Simulation summary

Pt2Te3 (space group R-3m, No. 166) was studied in r2SCAN+rVV10, where its V/N equals 24.0 Å^3/atom. As measured, Pt2Te3 (R-3m) has a volume of 23.54 Å³/atom (diffraction). Within VASP (PBEsol with hybrid band edges), Na-doped SnSe (10^19 cm⁻³) grown at 700 °C with an anion share of 1 is found to have a log10 of the hole concentration in cm⁻³ of 19.78, a log₁₀(compensating charge density/cm⁻³) of 15.97, a solid solubility as log10(atoms/cm³) of 20.44 and a supersaturation Δμ of -0.457 eV. A 2D sheet of TiSSe (space group P3m1, No. 156) (4 layers thick) was studied in DFT (LDA), where its energy of cleavage equals 0.31 J/m2. LaWO3 (space group R-3c, No. 167) was studied in DFT (r2SCAN), where its maximum on-site magnetic moment equals 1.07 Bohr magnetons and its magnetic polarization J equals 0.00 T. Within DFT (r2SCAN), Pt4Se3Br2 (space group I-4m2, No. 119) is found to have a V/N of 23.7 Å^3/atom. Within DFT (r2SCAN), Rb2RuBr6 (space group I4/mmm, No. 139) is found to have a theoretical direct band gap of 0.42 eV. Within DFT (r2SCAN), GeSi7 (space group I-42m) is found to have a unit cell dimension a of 5.465 Å, a unit cell dimension c of 10.93 Å, a mass density of 2.739 g/cm³ and a mean nearest-neighbor separation of 2.359 Å. löllingite-type RuAs2 (external pressure of 4 GPa) was studied in DFT-PBEsol, where its V/N equals 16.2 Å^3/atom. Experimentally, RuAs2 (Pnnm) at ambient pressure has a volume of 16.61 Å³/atom (diffraction). half-Heusler ErNiSb (space group F-43m) was studied in r2SCAN+rVV10, where its ΔH_f equals -1.01 eV/atom. CsCl-type ZrRu (external pressure of 4 GPa) was studied in DFT (r2SCAN), where its V/N equals 17.0 Å^3/atom. As measured, ZrRu (Pm-3m) at ambient pressure has a volume of 17.16 Å³/atom (diffraction). Within DFT (LDA), a 2D sheet of ordered PtSe1.5Te0.5 (space group P3m1, No. 156) (thickness 1 layer) is found to have an energy of cleavage of 0.61 J/m2. Ta2VN3 (space group P-6m2) was studied in DFT-PBEsol, where its min. optical phonon freq. at Γ (imag. as negative) equals 133.8 1/cm.